Simulation summary

Compound & Space group & Method & Bulk modulus B0 [GPa] & experimental value \\
\hline
Ni2 O4 Si1 & Fd3̄m, No. 227 & r2SCAN+U & 225 & bulk modulus = 223 GPa (powder X-ray diffraction under hydrostatic pressure) \\
Ca3At4I2 & P-1 & PET-MAD-S 1.6+D3(BJ) (machine-learned potential) & 13 & - \\
BiScO4 & P2/c & DFT-r2SCAN & 151 & - \\
yttrium gold telluride Y₅AuTe₄ & P1̄, No. 2 & DFT-r2SCAN & 56 & - \\
F6 Ga1 Ge1 In1 & P3m1, No. 156 & r2SCAN+rVV10 & 20 & - \\
rock-salt ZrC & - & revTPSS & 229 & bulk modulus = 214.2 GPa (NaCl type (B1), 298 K, porous sample, density 6.118 g/cm3) \\
Ta3NbRu4 & P4/mmm & DFT-PBEsol & 260 & - \\
CaPdRuGe2 & I-4m2 & MACE-MPA-0 (machine-learned potential) & 92 & - \\
chromium aluminum boride CrAlB & Cmcm, No. 63 & DFT-r2SCAN & 206 & - \\
Mo-Ir-Ru-Al compound Mo₃IrRuAl₃ & P3m1, No. 156 & PET-OMAD-S (machine-learned potential) & 203 & - \\
Rh-Sn compound Rh₃Sn & P6₃/mmc, No. 194 & DFT-r2SCAN & 223 & - \\
LiCuO2 & C2/m & r2SCAN+U & 92 & - \\
zirconium vanadium nitride ZrV₂N & P4/nmm, No. 129 & PET-OMAD-S (machine-learned potential) & 201 & - \\
Mg-Pt-Al compound Mg₂PtAl₃ & P6₃/mmc, No. 194 & DFT-r2SCAN & 102 & - \\
Sr-Mg-Ir compound SrMg₂Ir & Cmcm, No. 63 & DFT-r2SCAN & 47 & - \\
lanthanum palladium silver phosphide La₂Pd₃AgP₄ & P4̄m2, No. 115 & DFT-r2SCAN & 120 & - \\